DFT results

[r2SCAN+rVV10] Ti3Fe4SiTe2 (P3m1): ΔE_f = -0.4 eV atom⁻¹
[PET-OMat-S+D3(BJ) (machine-learned potential)] InAl5As6 (C222, no. 21): ΔE_f = -0.4 eV atom⁻¹
[r²SCAN] MgTe2O5 (Pbcn): ΔE_f = -1.6 eV atom⁻¹
[r²SCAN] HfPt2Zn3 (P6/mmm, no. 191): ΔE_f = -0.7 eV atom⁻¹
[HSE06] B1 lithium hydride: ΔE_f = -0.5 eV atom⁻¹ [measured: formation enthalpy -90.54 kJ/mol (powder, 298.15 K, National Bureau of Standards evaluation of thermochemical measurements)]
[r2SCAN+rVV10] C14H9CuNO5 (P21, no. 4): ΔE_f = -0.3 eV atom⁻¹
[r²SCAN] Nd4MnOSe6 (P63mc, no. 186): ΔE_f = -2.2 eV atom⁻¹
[r²SCAN] AlTaO4 (aluminum tantalate) (Pnc2, no. 30): ΔE_f = -3.2 eV atom⁻¹
[r2SCAN+rVV10] Cs2Ag2Ni(SCN)6·2H2O (P21/c, no. 14): ΔE_f = -0.3 eV atom⁻¹
[r²SCAN] Y2MgPt4Al3 (P-4m2, no. 115): ΔE_f = -1.1 eV atom⁻¹
[r²SCAN] InGa2AlP3Sb (Cm): ΔE_f = -0.4 eV atom⁻¹
[r²SCAN] Sc4Sb2AsSe (P2/m, no. 10): ΔE_f = -1.4 eV atom⁻¹
[r²SCAN] ZrNb2C3 (Immm, no. 71): ΔE_f = -0.8 eV atom⁻¹
[r²SCAN] V2IrC (R3m, no. 160): ΔE_f = -0.6 eV atom⁻¹
[r2SCAN+U] Ba2YTi3O8 (P4/mmm, no. 123): ΔE_f = -3.3 eV atom⁻¹
[r²SCAN] CaCu6O8 (Fm-3m, no. 225): ΔE_f = -1.0 eV atom⁻¹